According to HSE06, orthorhombic Sc₃C₂F [Immm] has a computed band gap of 0.30 eV.
At the HSE06 level, triclinic C₂H₁₂F₆N₂O₆P₂U₂ [P1̄] shows a computed band gap of 3.38 eV.
According to r2SCAN+SOC, orthorhombic CuRuY [Imma] (+2% biaxial strain parallel to (001)) has a computed band gap of 0.00 eV.
At the HSE06 level, orthorhombic W₂NbHfC₄ [Cmmm] shows a computed band gap of 0.00 eV.
According to r2SCAN+rVV10, gamma-SeO2 [Pmc21] has a computed band gap of 4.07 eV.
According to HISS, InGa3AlN5 [R3m] has a computed band gap of 2.86 eV.
According to evGW0@PBEsol, a sheet of Ge2SeTe (-1.5% biaxial strain in its plane) has a computed band gap of 0.62 eV.
According to r²SCAN, tetragonal InZr₂Hf [P4/mmm] has a computed band gap of 0.00 eV.
At the HSE06 level, monoclinic NbS [Cm] shows a computed band gap of 0.00 eV.
Measurements on AgSbO3 (phase not stated) find a band gap of 2.58 eV. According to HSE06, AgSbO3 [Pn-3] has a computed band gap of 1.92 eV.
In the lab, Bi0.5Y0.5VO4 (alloy, I41/amd) shows a band gap of 2.7 eV (diffuse reflectance onset). According to r²SCAN, YBiV2O8 [I-4m2] has a computed band gap of 3.03 eV.
According to MS0, trigonal Cu₃RbSSe [P3m1] has a computed band gap of 1.48 eV.
Experimentally, unstrained NbC (NaCl type, Fm-3m) has a band gap of 0 eV (a metal, no gap). According to HSE06, cubic NbC (ε_biax = +2% in the (110) plane, all other strains zero) has a computed band gap of 0.00 eV.
According to r²SCAN, tetragonal AgBaNaGeSe₄ [I4̄] (at the lattice parameters of NaBaAgSnSe₄) has a computed band gap of 1.40 eV.
According to HSE06, orthorhombic Ga₃Sc₅N₈ [C222] has a computed band gap of 2.23 eV.
According to r²SCAN, rhombohedral NpPa₃Li₄Se₈ [R3̄m] has a computed band gap of 0.00 eV.
According to HSE06, 6H-perovskite Ru₂NiBa₃O₉ has a computed band gap of 2.57 eV.
At the r²SCAN level, Ca3Ga(BO3)3 [R-3] shows a computed band gap of 5.40 eV.
At the HSE06 level, triclinic Cs₂ThS₄H₂ [P1̄] shows a computed band gap of 3.51 eV.
At the LDA level, trigonal AlGaPSb [P3m1] (sheared by +3.38% between the [0001] and [112̄0] axes) shows a computed band gap of 0.00 eV.
According to LDA, a (100) slab of tetragonal MgCs₂I₄ [I4/mmm] (14.5-Å-thick slab) has a computed band gap of 2.18 eV.
At the HISS level, triclinic Rh₂FeTe₄ [P1̄] shows a computed band gap of 0.00 eV.
At the r²SCAN level, Hf3Zr6N [Cmc21] shows a computed band gap of 0.00 eV.
At the B3LYP level, tetragonal WCaO₄ [I4₁/a] shows a computed band gap of 6.03 eV.